[revPBE0] Cd₃Zn₃S₂Te₂Se₂ (Pm): calculated band gap = 2.0 eV
[HSE06] γ-TiCu (P4/nmm), +3% biaxial strain in the (110) plane, other dimensions held: calculated band gap = 0.0 eV
[HSE06] BaAg₂GeSe₂Te₂ (Fmm2), in the unit cell of BaAg₂SiSe₂Te₂: calculated band gap = 0.9 eV
[G0W0@r²SCAN] Ruddlesden-Popper Ba₂ZrS₄, geometry: r2SCAN-rVV10: calculated band gap = 1.8 eV
[HISS+SOC] Ir2ZnGe (P4/mmm): calculated band gap = 0.0 eV
[r²SCAN] Co₂VGa (Fm3̄m): calculated band gap = 0.0 eV
[HSE06] wurtzite MgSe, [112̄0] axis strained uniaxially by +1.5%: calculated band gap = 3.6 eV [experimental value: unstrained MgSe (zincblende, F-43m): band gap = 4.0 eV]
[r²SCAN] perovskite CdSnO₃: calculated band gap = 1.6 eV [experimental value: band gap = 3.0 eV (powder)]